Computed values

r2SCAN run on Pd2PtZn9 in P-1, No. 2 finished: energy above hull = 65 meV/atom, cohesive energy = 2.59 eV/atom, states at Fermi level = 0.21 per eV per atom, unenhanced Sommerfeld coefficient = 5.9 mJ/(mol K²), density = 9.72 g/cm³, formation energy with spin-orbit coupling = -0.326 eV/atom
PBEsol run on TiSiC2 in P3m1, No. 156 finished: lowest optical phonon at the zone centre (negative if imaginary) = 201.1 cm⁻¹, mean linear thermal expansion coefficient at 300 K = 2.158 10⁻⁶/K, mean Grüneisen parameter at 300 K = 0.476, heat capacity at constant pressure at 300 K = 64.20 J/(mol K), entropy at 298.15 K = 52.08 J/(mol K)
PBEsol+DMFT run on Ti2Al3 in C2/m, No. 12 finished: electronic heat capacity coefficient γ = 14.255 mJ/(mol K²)
r2SCAN run on La2ZnGa3Al4 in P-4m2, No. 115 finished: energy above hull = 26 meV/atom, cohesive energy = 3.74 eV/atom, states at Fermi level = 0.39 per eV per atom, unenhanced Sommerfeld coefficient = 9.2 mJ/(mol K²), density = 5.39 g/cm³
PBEsol+DMFT run on Ti3Ga in Pm-3m, No. 221 finished: electronic heat capacity coefficient γ = 10.796 mJ/(mol K²)
r2SCAN run on Ta0.66N0.34 glass (remark: a learned potential made the glass; some cells are partly ordered) finished: vibrational entropy at 300 K = 3.45 k_B per atom, zero-point energy = 48.8 meV/atom
r2SCAN run on TaAlGe in C2/c finished: energy above hull = 99 meV/atom, cohesive energy = 5.36 eV/atom, states at Fermi level = 0.30 per eV per atom, unenhanced Sommerfeld coefficient = 2.10 mJ/(mol K²), density = 9.61 g/cm³, formation energy with spin-orbit coupling = -0.215 eV/atom
PBEsol+DMFT run on SmCoGe, (100)-cut slab, ~11 Å thick, outermost Ge replaced by Si finished: electronic heat capacity coefficient γ = 4.947 mJ/(mol K²)
r2SCAN run on DyNi2Ga3 in P6/mmm, No. 191 finished: energy above hull = 7 meV/atom, states at Fermi level = 0.35 per eV per atom, unenhanced Sommerfeld coefficient = 4.98 mJ/(mol K²), density = 8.81 g/cm³
PBEsol+DMFT run on NiRh3Al8 in Pm-3m, No. 221 finished: electronic heat capacity coefficient γ = 12.83 mJ/(mol K²)
r2SCAN+U run on Ta2MoO6 in P-31m, No. 162 finished: vibrational entropy (50 K) = 10.8 J/(mol K), vibrational entropy (100 K) = 40.5 J/(mol K), vibrational entropy (200 K) = 108.0 J/(mol K), vibrational entropy (298 K) = 168.3 J/(mol K), vibrational entropy (600 K) = 302.4 J/(mol K), vibrational entropy (1000 K) = 411.3 J/(mol K)
r2SCAN run on Cu6AuSn in P-6m2, No. 187 finished: energy above hull = 32 meV/atom, cohesive energy = 3.76 eV/atom, states at Fermi level = 0.31 per eV per atom, unenhanced Sommerfeld coefficient = 5.84 mJ/(mol K²), density = 10.73 g/cm³, formation energy with spin-orbit coupling = -0.005 eV/atom
r2SCAN run on HfZr2Pt4Sb4 in I-42m, No. 121 finished: isochoric heat capacity (50 K) = 96 J/(mol K), isochoric heat capacity (100 K) = 195 J/(mol K), isochoric heat capacity (200 K) = 250 J/(mol K), isochoric heat capacity (298 K) = 263 J/(mol K), isochoric heat capacity (600 K) = 272 J/(mol K), isochoric heat capacity (1000 K) = 273 J/(mol K)
r2SCAN run on ZrNiAl-type YbPdSn finished: energy above hull = 19 meV/atom, cohesive energy = 4.00 eV/atom, states at Fermi level = 1.07 per eV per atom, unenhanced Sommerfeld coefficient = 7.59 mJ/(mol K²), density = 10.19 g/cm³, formation energy with spin-orbit coupling = -0.891 eV/atom
r2SCAN run on Sr2RhAg3Sn4 in P-4m2, No. 115 finished: energy above hull = 75 meV/atom, cohesive energy = 3.47 eV/atom, states at Fermi level = 0.48 per eV per atom, unenhanced Sommerfeld coefficient = 11.3 mJ/(mol K²), density = 7.23 g/cm³, formation energy with spin-orbit coupling = -0.405 eV/atom
r2SCAN, harmonic, at constant volume run on TiV2O7 in C2, No. 5 finished: harmonic heat capacity at 298 K by r2SCAN = 180 J/(mol K)
r2SCAN+rVV10 run on Tl2C2O4 in P21/c, No. 14 finished: vibrational entropy (50 K) = 48.0 J/(mol K), vibrational entropy (100 K) = 100.8 J/(mol K), vibrational entropy (200 K) = 173.6 J/(mol K), vibrational entropy (298 K) = 224.0 J/(mol K), vibrational entropy (600 K) = 330.4 J/(mol K), vibrational entropy (1000 K) = 421.6 J/(mol K)
r2SCAN, quasi-harmonic to first order, at constant pressure, with the electrons' part, if any run on Pm2Ag in P4/mmm, No. 123 finished: heat capacity at constant pressure at 300 K by r2SCAN = 77.1 J/(mol K)
PBEsol+DMFT run on VCo3B2 in P6/mmm, No. 191 finished: electronic heat capacity coefficient γ = 18.972 mJ/(mol K²)
PBEsol+DMFT run on Cu4Ni2Sn3Sb3 in R32 finished: electronic heat capacity coefficient γ = 12.76 mJ/(mol K²)
r2SCAN run on Y3Ir2PdIn3 in P-62m, No. 189 finished: energy above hull = 0.0 meV/atom, cohesive energy = 5.06 eV/atom, states at Fermi level = 0.59 per eV per atom, unenhanced Sommerfeld coefficient = 12.51 mJ/(mol K²), density = 9.55 g/cm³, formation energy with spin-orbit coupling = -0.836 eV/atom
r2SCAN run on Ca8PtAg2 in Cm finished: energy above hull = 71 meV/atom, cohesive energy = 2.85 eV/atom, states at Fermi level = 0.69 per eV per atom, unenhanced Sommerfeld coefficient = 17.8 mJ/(mol K²), density = 3.36 g/cm³, formation energy with spin-orbit coupling = -0.285 eV/atom
a learned potential, harmonic, on a structure that the potential relaxed and DFT didn't run on Sc2Mo3GeB2 in I-42m, No. 121, element: Ge finished: ratio of the lowest phonon gap's upper edge to its lower (1 if there is no gap) by a learned potential = 1.05, zero-point energy by a learned potential = 55.5 meV per atom, vibrational entropy at 298 K by a learned potential = 172.0 J/(mol K), mean frequency of Ge's vibrations by a learned potential = 204 cm⁻¹, root-mean-square displacement of Ge along one axis at 298 K by a learned potential = 0.062 Å
PET-OMAD-S (machine-learned potential) run on stishovite (SiO2) finished: entropy at 298.15 K = 25.818 J/(mol K); vs observed: standard entropy 24 J/(mol K) (polycrystal, 298.15 K, thermal relaxation calorimetry)
r2SCAN run on VW2Mo in Fm-3m, No. 225 finished: energy above hull = 17 meV/atom, cohesive energy = 6.64 eV/atom, states at Fermi level = 0.42 per eV per atom, unenhanced Sommerfeld coefficient = 3.92 mJ/(mol K²), density = 14.13 g/cm³, formation energy with spin-orbit coupling = -0.075 eV/atom
r2SCAN run on Sr3Ag4Zn4 in Immm, No. 71 finished: energy above hull = 34 meV/atom, cohesive energy = 2.31 eV/atom, states at Fermi level = 0.50 per eV per atom, unenhanced Sommerfeld coefficient = 13.0 mJ/(mol K²), density = 6.00 g/cm³
r2SCAN run on Pd2ZnAl in Fm-3m, No. 225 finished: energy above hull = 12 meV/atom, cohesive energy = 4.06 eV/atom, states at Fermi level = 0.34 per eV per atom, unenhanced Sommerfeld coefficient = 3.20 mJ/(mol K²), density = 9.02 g/cm³
r2SCAN run on Ba3MgSn3 in C2/m, No. 12 finished: energy above hull = 33 meV/atom, cohesive energy = 3.27 eV/atom, states at Fermi level = 0.16 per eV per atom, unenhanced Sommerfeld coefficient = 2.66 mJ/(mol K²), density = 5.11 g/cm³, formation energy with spin-orbit coupling = -0.753 eV/atom
r2SCAN run on Pt6ZnSb in P4/mmm finished: energy above hull = 18 meV/atom, cohesive energy = 5.07 eV/atom, states at Fermi level = 0.51 per eV per atom, unenhanced Sommerfeld coefficient = 9.52 mJ/(mol K²), density = 18.02 g/cm³, formation energy with spin-orbit coupling = -0.280 eV/atom
r2SCAN run on MnCu2Zn6 in C2/m finished: energy above hull = 64 meV/atom, cohesive energy = 2.26 eV/atom, states at Fermi level = 0.32 per eV per atom, unenhanced Sommerfeld coefficient = 6.75 mJ/(mol K²), density = 7.93 g/cm³
r2SCAN, harmonic run on NbFeSn in F-43m, No. 216 finished: ratio of the lowest phonon gap's upper edge to its lower (1 if there is no gap) by r2SCAN = 1.27, zero-point energy by r2SCAN = 33.3 meV per atom, vibrational entropy at 298 K by r2SCAN = 93.9 J/(mol K)
PBEsol+DMFT run on TiTaSn, (001)-cut slab, approximately 7 Å thick finished: electronic heat capacity coefficient γ = 6.243 mJ/(mol K²)